With HSE06, we obtain for tetragonal Mg<sub>5</sub>SeS<sub>4</sub> [I4/mmm, #139] a calculated least direct gap of 3.67 eV, a density of 3.01 g/cm³ and an energy above competing phases of 14 meV/atom.
Calculations on alpha-MoO<sub>3</sub> [Pnma, #62] (using the r2SCAN-rVV10 relaxed structure) with r2SCANh yield a calculated least direct gap of 4.00 eV. In the lab, MoO3 (orthorhombic alpha-MoO3, Pnma) shows a smallest direct gap of 3.2 eV (nanostructure, diffuse reflectance spectroscopy).
With r2SCAN+rVV10, we obtain for triclinic C<sub>26</sub>H<sub>38</sub>Cl<sub>2</sub>N<sub>2</sub>O<sub>4</sub>Ru<sub>2</sub> [P-1, #2] a calculated least direct gap of 2.24 eV.
With HSE06, we obtain for KAgPu2S4 [Cmcm] a calculated least direct gap of 1.76 eV.
Calculations on tetragonal Rb<sub>4</sub>Ca<sub>3</sub>F<sub>10</sub> [I4/mmm, #139] with HSE06 yield a calculated least direct gap of 8.33 eV and a calculated band gap with spin-orbit coupling of 8.26 eV.
With HSE06, we obtain for tetragonal Cs<sub>2</sub>CuBrCl<sub>6</sub> [I4/mmm, #139] a calculated least direct gap of 1.37 eV and a calculated band gap with spin-orbit coupling of 1.29 eV.
Calculations on monoclinic Sr<sub>6</sub>Mg<sub>7</sub>H<sub>26</sub> [C2/m, #12] with HSE06 yield a calculated least direct gap of 4.32 eV and a calculated band gap with spin-orbit coupling of 3.94 eV.
Calculations on monoclinic LaBi<sub>3</sub>S<sub>6</sub> [P2<sub>1</sub>/m, #11] with HSE06 yield a calculated least direct gap of 2.05 eV, a calculated band gap with spin-orbit coupling of 1.31 eV and a calculated least direct gap with spin-orbit coupling of 1.47 eV.